{"compound": "KSr2O6I", "space_group": "R-3, no. 148", "system": "(11-20) plane strained biaxially by +0.75%", "method": "DFT-LDA", "remark": "doubtful: the cells may differ in a second way, such as a distortion that only some of them made, so their differences needn't come from the stated change", "volume [Å³/atom]": 14.9}
{"compound": "KInO2", "space_group": "P63/mmc, no. 194", "system": "(11-20) plane strained biaxially by +2%", "method": "N12", "volume [Å³/atom]": 14.8}
{"compound": "MnSe", "space_group": "R-3m", "method": "WC", "volume [Å³/atom]": 18.7, "observed": "MnSe (P63mc): volume 24.70 Å³/atom (diffraction)"}
{"compound": "Ba39TcBi16O16", "space_group": "I4/mmm, no. 139", "method": "r2SCANh", "volume [Å³/atom]": 34.4}